First-principles data

Formula  Space group  System  Method  Remark  Result  lab value
Bi4O9B2  No. 14  -  r2SCAN  -  calculated minimum direct band gap 3.28 eV; calculated electronic band gap Eg with SOC included 2.82 eV  band gap = 3.02 eV
amorphous YAlHfTaOx (Y:Al:Hf:Ta = 40:30:17:13)  -  -  r2SCAN with HSE06's shift  a learned potential made the glass  calculated optical gap E_opt from Tauc extrapolation 5.163 eV; RI at 633 nm 1.969  -
3R-molybdenum(IV) selenide  No. 160  F incorporated on the Se sublattice (FSe), Wyckoff position 3a (0, 0, 0.25)  r2SCAN+rVV10 with HSE06 band edges  -  E_ZPL (hole capture, initial charge 0) 0.77 eV; lattice reorganization energy λ (h⁺ capture, initial q = 0) 0.37 eV; mean phonon energy of the q → q + 1 hole-capture transition with q = 0 21 meV; lower bound on the HR factor for hole capture at charge 0 17.3; classical hole capture barrier (q = 0) 0.11 eV; photoluminescence peak energy for radiative recombination of a valence-band hole with the defect in charge state 0 0.40 eV  -
MgCu2O3  No. 59  T = 600 K  r2SCAN  -  lattice thermal conductivity (kL) 8.0 W/(m·K); lattice contribution to thermal conductivity in the isotopically pure limit 8.1 W/(m·K); polycrystalline lattice thermal conductivity (100 nm grain size) 5.0 W/(m·K); lattice component of thermal diffusivity 2.0 mm²/s; constant-volume heat capacity 3.91 MJ/(m³ K); heat-capacity-weighted anharmonic linewidth-to-frequency ratio in percent 3.9  -
Au2Pt3  No. 164  -  HSE06  -  density of states within about 0.2 eV of the Fermi energy 0.670 states/eV per atom  -
KInAs2O7  P-1  -  r2SCAN  -  elastic stiffness C45 -0.4 GPa; elastic stiffness C46 0.7 GPa; elastic stiffness C56 0.5 GPa  -
Cr5Al8  R3m  -  r2SCAN + spin-orbit coupling  -  spin contribution to the magnetization 0.11 T  -
IrZrSi  No. 62  -  PBEsol+DMFT at 600 K with a fixed double counting  -  relative DMFT spectral weight of the magnetic ions at the poorer gap edge (taken as 0 for no gap or a gap set by a wide band) 0.00 %  -
Ba6Si2HBr3  No. 12  -  HSE06  -  calculated bandgap energy 0.5 eV  -
Fm-3m HoAs(100) on Cmcm InI(111)  -  -  r2SCAN+rVV10  this method failed a lab check: work of separation  work of separation per unit area 0.65 J/m2  -
NaPO3NH3  P63  electrons  r2SCAN + spin-orbit coupling  -  thermopower S with 1e+18 carriers/cm³ at 600 K -496 μV K⁻¹; thermopower S with 1e+19 carriers/cm³ at 600 K -300 μV K⁻¹; thermopower S with 1e+20 carriers/cm³ at 600 K -126 μV K⁻¹  -
PbPt  No. 194  -  r2SCAN  -  formation energy per atom -0.3 eV/atom  formation enthalpy = -69.39 kJ/mol (high-temperature direct synthesis calorimetry)